| Element | Electron affinity (eV) |
|---|---|
| carbon | 1.26 |
| lead | 0.36 |